Simulation summary

* Ca(OH)Cl in P63mc, F on O's site, in the growth that favours it most: r2SCAN with HSE06 band edges ΔEf(q = +1) with the Fermi energy at the VBM -1.40 eV, ΔEf(q = 0) with the Fermi energy at the VBM 3.25 eV, ΔEf(q = -1) with the Fermi energy at the VBM 6.64 eV
* Ta2WRu in Fm-3m: AM05 formation energy from the elements -0.26 eV per atom
* Ti₂CoGa₃ in P6₃/mmc, no. 194: DFT (r2SCAN) per-atom electron population of the occupied Ti(3d) states 2.9, barycentre of the filled part of the Ti 3d band referenced to the Fermi energy -1.53 eV, per-atom electron population of the occupied Co(3d) states 7.9, barycentre of the filled part of the Co 3d band referenced to the Fermi energy -1.77 eV, per-atom electron population of the occupied Ga(4s) states 1.0, barycentre of the filled part of the Ga 4s band referenced to the Fermi energy -7.40 eV
* Ca2YRuO6 in P21/c: r2SCAN and HSE06 electronic part of the relative permittivity (εel) 4.81, ionic permittivity 17.6, real part of the refractive index 2.19, birefringence 0.047, optical reflectivity at photon energies below Eg 0.140, αel 17.0 Å³ per formula unit
* BiTeCl in P6₃mc, no. 186: r2SCAN+rVV10 and r2SCAN electron Fröhlich coupling constant 0.967, polaron binding energy for electrons 20 meV, polaronic electron mass 0.26 mₑ, Fröhlich α (holes) 1.92, polaronic binding energy of a hole 40 meV, m* (hole polaron) 1.3 mₑ
* Cd₂SnSiP₄ in I-4, no. 82, Bi_Sn: r2SCAN, against HSE06's band edges donor ionization energy 1.08 eV, acceptor level above the VBM 1.39 eV, deepest defect energy level (above the VBM or below the CBM, whichever is closer) 0.88 eV, defect emission peak energy 0.90 eV, classical capture barrier height in the configuration coordinate diagram 1.12 eV
* K₃Sc(BO₃)₂ in P-3m1, no. 164: DFT (r2SCAN) electric field gradient Vzz at Sc 0.86 ×10²¹ V/m², EFG asymmetry parameter η at the Sc site 0.00, absolute value of eQV_zz/h at the scandium nucleus 4.58 MHz, position of the highest-frequency peak in the scandium NQR spectrum 0.981 MHz, electric field gradient Vzz at B 2.68 ×10²¹ V/m², EFG asymmetry parameter η at the B site 0.00
* TiWO₅ in Cm, no. 8: r2SCAN+U magnetic moment 0.00 μB/atom
* Pt₂AuB in R-3m, no. 166: DFT (r2SCAN) width of the hyperbolic frequency range 0.38 eV, interband ε2 averaged over 800–2500 nm 21
* YPdCuGe2 in I-4m2: DFT (r2SCAN) shortest Ge–Ge distance 2.44 Å, distance between the nearest copper and germanium atoms 2.47 Å, distance between the nearest palladium and germanium atoms 2.47 Å, distance between the nearest yttrium and germanium atoms 3.15 Å
* (010) Rb₂Be₂Si₂O₇ surface in Pnn2, no. 34, outermost layer Rb₂O, subsurface Si, from the bulk band edges: DFT (r2SCAN) E_vac − E_CBM -0.36 eV
* hexagonal antiperovskite Ba₃SbN, at 300 K: r2SCAN+rVV10 median mean free path of heat carriers 6.5 nm, median group speed of heat-conducting phonon modes 2.0 km s⁻¹, median lifetime of heat-carrying phonons 4.1 ps
* C₁₃H₈AuN₃S₂ in C2, no. 5: r2SCAN+rVV10 density of states effective mass for electrons 11 mₑ, Nc at room temperature 8.7e+20 cm^-3, gap to the next-higher conduction band 0.00 eV, mh* 4.6 mₑ, valence band DOS mass 7.3 mₑ, NV (300 K) 5e+20 cm^-3
* delta′-SrSiO₃, at 300 K: DFT (r2SCAN) median mean free path of heat carriers 23 nm, median group speed of heat-conducting phonon modes 3.0 km s⁻¹, median lifetime of heat-carrying phonons 6.6 ps
* LaCuS₂ in P2₁/c, no. 14, free holes: HSE06 + SOC Seebeck coefficient at 900 K and a carrier concentration of 1e+18 cm⁻³ 630 μV/K, Seebeck coefficient at 900 K and a carrier concentration of 1e+19 cm⁻³ 433 μV/K, Seebeck coefficient at 900 K and a carrier concentration of 1e+20 cm⁻³ 247 μV/K, Seebeck coefficient at 900 K and a carrier concentration of 1e+21 cm⁻³ 112 μV/K
* SrAgGe in Imm2, no. 44: DFT (r2SCAN) modulus of rigidity 32.2 GPa, tensile modulus 80.3 GPa, Poisson ratio 0.25, ρ 6.21 g/cm^3, hydrostatic bulk modulus 51.8 GPa, universal anisotropy index A^U 0.31
* La₂MgNi₃P₄ in P-4m2, no. 115: DFT (r2SCAN) imaginary part of the interband dielectric function at 3 eV 13, imaginary part of the interband dielectric function at 5 eV 11
* Ca₃Ni₄In₂ in C2/m, no. 12: DFT (r2SCAN) shortest Ni–Ni distance 2.44 Å, distance between the nearest nickel and indium atoms 2.54 Å, distance between the nearest calcium and nickel atoms 2.81 Å
* FeCoIr4 in Cmc21: DFT (r2SCAN) density of states at the Fermi energy 0.85 per eV per atom
* AlAs(110) [F-43m]/Ba₂CaWO₆(101) [I4/m] interface, lattice match 4: r2SCAN+rVV10 with HSE06 band edges valence band offset of the film with respect to the substrate 1.72 eV, conduction band offset of the film with respect to the substrate -0.541 eV
* Sc2IrSi2 in C2/m: DFT (r2SCAN) 400–700 nm absorption cross section per volume of a sphere in water in the small-particle limit 13 μm²/μm³, 700–1350 nm absorption cross section per volume of a sphere in water in the small-particle limit 5.8 μm²/μm³
* Cs₂Bi₂ZnSe₅ in Pnma, no. 62: r2SCAN shifted to the HSE06 gap + SOC refractive index n (λ → ∞) 2.90, electronic part of the relative permittivity (εel) 8.39, refractive index at a wavelength of 589 nm 3.48, birefringence in the long-wavelength limit 0.342, birefringence at 589 nm 0.672, photon energy at which the direct absorption coefficient reaches 1 μm⁻¹ 1.51 eV
* CrRh₂Te₄ in C2/m, no. 12: DFT (r2SCAN) total DOS at the Fermi energy calculated with SOC 0.33 per eV per atom
* LiGaHfCl₆ in P-31c, no. 163: r2SCAN+rVV10 energy above the ground-state hull 37 meV per atom, E_coh 4.00 eV per atom, ρ 3.39 g/cm^3, energy of formation including the spin-orbit interaction -1.864 eV per atom
* Sr₃SbP in Pnma, no. 62: r2SCAN+rVV10 electric field gradient Vzz at Sb -5.02 ×10²¹ V/m², EFG asymmetry parameter η at the Sb site 0.27, absolute value of eQV_zz/h at the antimony nucleus 65.9 MHz, position of the highest-frequency peak in the antimony NQR spectrum 19.5 MHz, electric field gradient Vzz at P 1.73 ×10²¹ V/m², EFG asymmetry parameter η at the P site 0.87
* PtGa in P63/mmc: DFT (r2SCAN) formation energy from the elements -0.42 eV per atom [experiment: PtGa (P213): formation enthalpy -115 kJ/mol, or -0.594 eV per atom (by direct synthesis calorimetry)]
* Mg₂PdGa₃ in Pmm2, no. 25: DFT (r2SCAN) distance between the nearest palladium and gallium atoms 2.50 Å, shortest Ga–Ga distance 2.51 Å, distance between the nearest magnesium and palladium atoms 2.84 Å, distance between the nearest magnesium and gallium atoms 2.86 Å
* Ca₂Ag₂Ga in C2/m, no. 12: DFT (r2SCAN) Ca 3d PDOS at EF (states/eV/Ca atom) 0.51, Ag 4d PDOS at EF (states/eV/Ag atom) 0.052, Ga 4s PDOS at EF (states/eV/Ga atom) 0.037, Ga 4p PDOS at EF (states/eV/Ga atom) 0.96
* Nb₂Rh₂InSb in I-42d, no. 122: DFT (r2SCAN) frequency of the strongest IR mode 215 cm⁻¹, highest infrared intensity among the vibrational modes 1234 km/mol, infrared intensity sum 3181 km/mol, largest ωLO among the polar modes 261 cm⁻¹
* Ca₂MnTaO₆ in P-1, no. 2: r2SCAN+U effective mass mn* for electrons 3° away from the a axis 1.0 mₑ, effective electron mass along a direction 3° from [010] 1.4 mₑ
* Y2AuCuSi2 in P-6m2, (11-20) surface, 6.3 Å film: DFT (PBEsol) D(E) averaged from about 0.2 eV below to about 0.2 eV above EF 0.776 states/eV per atom
* Ca₂RuGaN in P4/mmm, no. 123: DFT (r2SCAN) width of the hyperbolic frequency range 0.06 eV, interband ε2 averaged over 800–2500 nm 40